Calculated properties

Formula & Symmetry & System & Method & Result & experimental value \\
\hline
La2ZnCrO6 & P-1 & - & r2SCAN+U & single-crystal elastic constant C24 -28.3 GPa; single-crystal elastic constant C25 11.1 GPa; single-crystal elastic constant C26 11.7 GPa; single-crystal elastic constant C34 -2.7 GPa; single-crystal elastic constant C35 -7.0 GPa; single-crystal elastic constant C36 10.0 GPa & - \\
AmOCl & P4/nmm & - & r²SCAN & CIELAB lightness L* 43; color coordinate a* -1; color parameter b* -4 & - \\
orthorhombic yttrium monoaluminate & - & +3% biaxial strain parallel to (100) & r²SCAN & atomic volume 11 Å3/atom & unstrained YAlO3 (P63/mmc): volume = 12.34 Å³/atom (diffraction) \\
LaZr2Ni & P4/mmm & - & BEEF-vdW & E_form -0.1 eV per atom & - \\
InSb2S4Cl & C2/m & - & r2SCAN with spin–orbit coupling & undoped electrical conductivity over relaxation time along the best-conducting direction at 900 K 0.00056 ×10¹⁸ per Ω m s; undoped conductivity-to-relaxation-time ratio in the second most conductive principal direction at 900 K 0.00012 ×10¹⁸ per Ω m s; intrinsic conductivity per relaxation time σ/τ at 900 K along the least conductive axis 4.2e-05 ×10¹⁸ per Ω m s & - \\
4H-barium rhodate & - & - & r²SCAN & position of the reflectivity dip 450 nm; reflectance at the dip minimum 18 % & - \\
Sc6Co2Zn & Immm & - & r²SCAN & NN Co–Co separation 2.20 Å; Sc–Co nearest-neighbor distance 2.52 Å; Sc–Zn nearest-neighbor distance 2.81 Å & - \\
monoclinic NiCo2Se4 & C2/m & - & HSE06 & computed energy gap 0.0 eV & - \\
molybdenum monophosphide (MoP) & P3m1 & fluorine substitutional on phosphorus, substitution level 1/18 & PBEsol+DMFT & largest lasting magnetic moment of any d shell in the paramagnetic regime 0.147 μ_B; largest instantaneous d-shell magnetic moment 1.752 μ_B & - \\
UNi2Al3 & P6/mmm & - & r²SCAN & shear modulus G 90.5 GPa; Young's modulus 219 GPa; Poisson's ratio (μ) 0.21; mass density 7.71 g/cm³; bulk modulus −V(∂P/∂V) 126 GPa; universal elastic anisotropy index 0.04 & bulk modulus = 150 GPa (powder, 295 K, synchrotron XRD in diamond anvil cell) \\
NH4F & P-43m & - & HSE06 & computed energy gap 8.9 eV & - \\
Ag3Au4Ge & I4/mmm & - & r²SCAN & reflectance at 450 nm 63 %; reflectance at 550 nm 69 %; reflectance at 633 nm 72 %; reflectance at 650 nm 72 % & - \\